Experimental results

composition	cell volume (lab-measured) [Å³]
H2C2O (P-1, Z = 6, 296 K, diffraction)	286
Bi4Se3 (laitakarite type, R-3m, hexagonal axes, Z = 3)	631
ErVO4 (I41/amd, 24 atoms per cell, single crystal, single-crystal X-ray diffraction)	316
FeCr2O4 (spinel, Fd-3m, Z = 8, 298 K)	588
EuCd2As2 (trigonal hP5, P-3m1, 5 atoms per cell, 100 K, synchrotron powder XRD)	124
LuInAu2 (Fm-3m, 16 atoms per cell, diffraction)	318
C5H3NO2Se (P21/c, 48 atoms per cell, 293 K, diffraction)	594
Zr2Ni2Sn (P42/mnm, 20 atoms per cell, single crystal, single-crystal X-ray diffraction)	336
Li6VCl8 (Fm-3m, 60 atoms per cell, diffraction)	1090
PuAl3 (hexagonal, P63/mmc, 24 atoms per cell)	462
Cu2S (cubic, Fm-3m, 12 atoms per cell)	178
Cu2MnAl (Fm-3m, 16 atoms per cell)	205
Fe3C (Pnma, 16 atoms per cell, diffraction)	155
FeCO3 (calcite type, R-3c, hexagonal axes, 30 atoms per cell)	293
PtPb (NiAs type (B8), P63/mmc, 4 atoms per cell)	85
DyMnO3 (orthorhombic perovskite (Pbnm), Pnma, Z = 4, ceramic, 300 K, Pbnm setting, powder XRD)	228
ZrW2 (MgCu2 type, Fd-3m, Z = 8)	439
SrMg2Sb2 (P-3m1, Z = 1, polycrystal, powder X-ray diffraction)	150
LiSbF6 (rhombohedral, R-3, hexagonal axes, 24 atoms per cell, single crystal, single-crystal X-ray diffraction)	316
SnH6Cl4O3 (P21/c, Z = 4, 150 K, diffraction)	838
K (Im-3m, 2 atoms per cell)	152
Al2Th (AlB2 type, P6/mmm, 3 atoms per cell, X-ray powder diffraction)	70
(NH4)2CuBr4(H2O)2 (H4_1 (K2CuCl4(H2O)2 type), P42/mnm, Z = 2)	536
GeNi3 (ordered Cu3Au type, Pm-3m, Z = 1)	46
Fe16N2 (α'', I4/mmm, 18 atoms per cell)	206
La5Ti2CuS5O7 (Pnma, 80 atoms per cell, diffraction)	1400
Ba3Fe2WO9 (alloy, P63/mmc, Z = 2, 295 K, neutron powder diffraction)	405
CuC5ON3H5I (C2/c, Z = 8, 100 K, diffraction)	1600
Gd2O3 (I213, 80 atoms per cell, diffraction)	1260
ErGa3 (Pm-3m, Z = 1, diffraction)	75
W3P (Fe3P type, I-4, Z = 8)	470
UO (NaCl type, Fm-3m, 8 atoms per cell, 298 K)	119